According to r²SCAN+rVV10, Ge₃TeI₂Br₂ in Cm has a volume of 31.4 Å³/atom.
At the r²SCAN+rVV10 level, Cs2NaBiBr6 in Fm-3m shows a volume of 36.4 Å³/atom.
According to PBEsol, Ca₂SO in P4/mmm has a volume of 18.5 Å³/atom.
At the r²SCAN+rVV10 level, Cs2Te2S in P21 shows a volume of 40.4 Å³/atom.
At the PBE level, ZrTaN2 in P-6m2 shows a volume of 11.4 Å³/atom.
When MnSb2O6 (P-31m) is measured, the volume is 12.16 Å³/atom (298 K, diffraction). According to PBE, manganese antimonate in P-31m has a volume of 12.6 Å³/atom.
At the PBEsol level, Nb₄CN₂ in I4/mmm shows a volume of 11.9 Å³/atom.
According to PBE, intermetallic YCu in R-3m has a volume of 21.1 Å³/atom.